Laboratory data

composition	unit cell volume (measured) [Å³]
RbClO4 (Pnma, 24 atoms per cell, diffraction)	404
Sr2CrOsO6 (double perovskite, Fm-3m, Z = 4)	479